Q: What conventional cell volume has been measured for SrZrO3 (cubic perovskite, Pm-3m, 5 atoms per cell, 1420 K)?
A: 71.81 Å³.

Task: give the experimental result for Bi (R-3m, hexagonal axes, 6 atoms per cell, 4 K, diffraction).
Answer: conventional cell volume 209.9 Å³

Task: give the experimental result for Au2Pb (cubic, Fd-3m, 24 atoms per cell).
Answer: conventional cell volume 497.9 Å³

Task: give the experimental result for NbN (cubic, Fm-3m, 8 atoms per cell, combustion-synthesized powder).
Answer: conventional cell volume 84.32 Å³